[Boltzmann equation in r²SCAN+U, with Na's mass set to 7] NaCuO2 (space group Cmcm), temperature: 300, mass of: Na, mass: 7.0: interband tunnelling share of the lattice thermal conductivity at room temperature (Boltzmann equation, r²SCAN+U, modified mass for one element) = 2.59 %, four-phonon scattering fraction for heat-carrying phonons at room temperature (BTE, r2SCAN+U, one element's mass changed) = 14.0 %, mean free path Λ50 at which the normalised cumulative κ_lat reaches 0.5 (r²SCAN+U BTE, one element's mass modified, T = 300 K) = 16.6 nm, a-axis lattice thermal conductivity at room temperature (BTE, r2SCAN+U, atomic mass of one element modified) = 5.33 W/mK, b-axis lattice thermal conductivity κl at room temperature from Boltzmann transport theory in r2SCAN+U, with one element assigned a different mass = 6.56 W/mK, lattice thermal conductivity along the c axis at room temperature (BTE, r2SCAN+U, one element's mass altered) = 29.59 W/mK
[SevenNet-l3i5 (machine-learned potential)] Au3Ca2Ga (space group R-3m, no. 166), on the lattice of Ca2Pd3Ga: single-crystal elastic constant C44 = 23.63 GPa, Voigt-Reuss-Hill Poisson ratio ν_VRH = 0.379, speed of sound (longitudinal, polycrystalline) = 3.700 km/s, polycrystalline shear wave velocity = 1.634 km/s, Debye temperature from elastic wave velocities = 204.3 K
[AMSET without the carriers' screening of phonons (r²SCAN's bands fitted to HSE06's, with spin-orbit coupling)] CuInMgTe3 (space group Cm, no. 8): AMSET-predicted Seebeck coefficient α at 600 K for 10¹⁹ cm⁻³ electron doping = -212 μV K⁻¹, intrinsic electron–polar-phonon scattering rate at 600 K = 45.2 per ps, Fröhlich scattering fraction for electrons in the impurity-free crystal at 600 K = 91 %
[DFT-PBEsol] Cd2InLiS4 (space group I-42m, no. 121): softest optical mode frequency at q = 0 (negative if unstable) = 63.30 cm⁻¹, mean electronic dielectric constant ε∞ = 5.649, zero-frequency electronic refractive index (directional average) = 2.377
[revTPSS] BMn (space group Cmcm, no. 63): magnetic moment = 0.89 μ_B/atom; vs experiment: saturation moment per atom 0.77 μB (10 K, vibrating-sample magnetometry)
[DFT-r2SCAN] AuC2SbZr4 (space group P-6m2, no. 187): density of states at the Fermi energy including spin-orbit interaction = 0.57 per eV per atom
[PET-OMat-S (machine-learned potential)] FeGa5U (space group I4/mmm, no. 139): volume per atom = 17.4 A^3/atom
[r²SCAN+rVV10] YPS4 (space group P-1), at 600 K: v_median of heat carriers along the axis of largest κ = 2.0 km/s, median relaxation time of heat-carrying phonons along the highest-κ direction = 5.3 ps
[DFT-r2SCAN] CuIrSrZn (space group R3m, no. 160): a-axis length = 4.321 Å, cell length c = 15.75 Å, ρ = 7.995 g cm⁻³, avg. NN distance rNN = 2.608 Å, separation of the closest pair of atoms = 2.502 Å
[DFT-r2SCAN] Au2MoPd9 (space group P4/mmm, no. 123): Fermi-level density of states = 0.94 per eV per atom
[DFT-HSE06] 4H-CSi (space group P63mc, no. 186), carbon–hydrogen defect pair (C(Si)–H(i)): complex binding energy (Fermi energy at the valence band edge, isolated defects minus complex) = 1.47 eV, complex binding energy (Fermi energy at mid-gap, isolated defects minus complex) = 1.54 eV, complex binding energy (Fermi energy at the conduction band edge, isolated defects minus complex) = 0.89 eV, complex binding energy (neutral pair from neutral constituents, isolated defects minus complex) = 2.31 eV
[DFT (LDA)] CsI5Rb4 (space group Immm, no. 71): calculated energy band gap = 3.75 eV
[DFT-r2SCAN] Au5Ca2Ge2 (space group P4/mmm, no. 123): volume per atom = 20.3 A^3/atom
[r²SCAN+rVV10 shifted to the HSE06 gap] InGaS3 (space group C2/m): calculated absorption onset relative to the band gap = 0.20 eV, photon energy at which the direct absorption coefficient reaches 10 μm⁻¹ = 3.05 eV, direct optical absorption coefficient α at λ = 589 nm = 0.00 per μm, maximum theoretical PV efficiency for a 0.5-micrometer-thick absorber (direct absorption only) = 12.5 %
[DFT-r2SCAN] CGa2Ru2Sr (space group P4/mmm, no. 123): bulk modulus B0 = 138 GPa
[DFT-r2SCAN] C15 Fe2Hf: bulk modulus B0 = 154 GPa
[DFT-PBEsol] anatase HfO2: volume per atom = 13.8 A^3/atom; vs experiment: HfO2 (P21/c): volume 11.53 Å³/atom (diffraction)
[DFT-r2SCAN] MnSi2Zr6 (space group P-62m, no. 189): avg. Bader charge (Zr) = 0.99 e, avg. Bader charge (Mn) = -1.95 e, avg. Bader charge (Si) = -2.01 e
[r²SCAN+rVV10 with HSE06 band edges] cubic Si(110)/monoclinic Bi2In4S9(100) interface: ΔEv (film relative to the substrate) = 2.01 eV
[DFT-r2SCAN] BaNiZn3 (space group Pm-3m): unscreened plasma energy of the conduction electrons = 2.85 eV, lowest plasmon energy = 10.74 eV, solar-weighted absorptance of an optically thick sample = 51 %, VLT (10 nm film) = 17 %, average interband contribution to Im(ε) in the 800–2500 nm range = 14
[DFT-r2SCAN] Al2Hf3Zn7 (space group R-3m, no. 166) (remark: metallic, and in good metals electrons carry most of the heat): Pugh ratio (K/G) = 1.60, vl = 4.87 km/s, sound velocity vT (shear mode) = 2.84 km/s, mean sound velocity vm = 3.15 km/s, Debye temperature = 374 K, κph,min = 0.93 W/mK
[r²SCAN with HSE06 band edges] BeCdS2 (space group Pna21, no. 33), vacant cadmium site (Va(Cd)) (remark: further charges may be stable): (-1/-2) level relative to the valence band maximum = 1.38 eV, (-1/-2) level's depth below the conduction band minimum = 2.22 eV
[r²SCAN+D3(BJ)] BaNb2O9Sb2 (space group I4/mmm, no. 139): ρ = 6.465 g cm⁻³, avg. NN distance rNN = 2.089 Å, a-axis length = 3.918 Å, ⟨d⟩ from the Sb site to its 4 NNs = 2.235 Å
[DFT-r2SCAN] Hf5Si3 on Si(110), with S segregation: specific interface energy γi = 0.51 J m-2